When fcc gold is calculated with MACE-MPA-0 (machine-learned potential), the longitudinal speed of sound in a polycrystal is 2.985 km/s, the transverse speed of sound in a polycrystal is 1.038 km/s and the elastic Debye temperature is 133.8 K. In the lab, it shows a longitudinal speed of sound of 3.24 km/s (approximate), a transverse speed of sound of 1.19 km/s (polycrystal) and a Debye temperature of 165 K (compiled low-temperature limit).

When Tl2MnSiTe4 [I-42m] is calculated with DFT (PBEsol), the longitudinal speed of sound in a polycrystal is 2.517 km/s, the transverse speed of sound in a polycrystal is 1.356 km/s and the elastic Debye temperature is 146.2 K.

When BeZn3Te2S2 [C2, No. 5] is calculated with DFT (PBEsol), the longitudinal speed of sound in a polycrystal is 4.671 km/s, the transverse speed of sound in a polycrystal is 2.567 km/s and the elastic Debye temperature is 305.5 K.

When Al2Ga2AsSb3 [Pmm2, No. 25] is calculated with PET-MAD-S 1.6 (machine-learned potential), the longitudinal speed of sound in a polycrystal is 4.456 km/s, the transverse speed of sound in a polycrystal is 2.542 km/s and the elastic Debye temperature is 278.6 K.

We ran SOGGA on AgRuGa [Pmmm] and found that its longitudinal speed of sound in a polycrystal is 4.822 km/s, its transverse speed of sound in a polycrystal is 2.405 km/s and its elastic Debye temperature is 308.8 K.

We ran DFT (PBEsol) on Mo2Ru7Co3 [Pm, No. 6] and found that its longitudinal speed of sound in a polycrystal is 6.838 km/s, its transverse speed of sound in a polycrystal is 3.850 km/s and its elastic Debye temperature is 544.4 K.

We ran DFT (PBEsol) on Mn2SbBi [R-3m, No. 166] (constrained to the Sc2SbBi lattice) and found that its longitudinal speed of sound in a polycrystal is 2.701 km/s, its transverse speed of sound in a polycrystal is 1.523 km/s and its elastic Debye temperature is 171.8 K.

We ran DFT (r2SCAN) on Ga6N2SbAs3 [P1] and found that its longitudinal speed of sound in a polycrystal is 5.239 km/s, its transverse speed of sound in a polycrystal is 3.044 km/s and its elastic Debye temperature is 375.9 K.

When La3ScS [Pm-3m, No. 221] is calculated with DFT-LDA, the longitudinal speed of sound in a polycrystal is 4.204 km/s, the transverse speed of sound in a polycrystal is 2.287 km/s and the elastic Debye temperature is 239.1 K.

We ran DFT (PBEsol) on RbCsAgAu3P2 [Cm] and found that its longitudinal speed of sound in a polycrystal is 2.533 km/s, its transverse speed of sound in a polycrystal is 0.922 km/s and its elastic Debye temperature is 98.69 K.

When Mg3Ta2TiOs6 [Cmmm, No. 65] is calculated with DFT (PBEsol), the longitudinal speed of sound in a polycrystal is 4.735 km/s, the transverse speed of sound in a polycrystal is 2.568 km/s and the elastic Debye temperature is 345.3 K.

We ran DFT (r2SCAN) on Pt2CuAl [I4/mmm, No. 139] and found that its longitudinal speed of sound in a polycrystal is 4.757 km/s, its transverse speed of sound in a polycrystal is 2.369 km/s and its elastic Debye temperature is 330.2 K.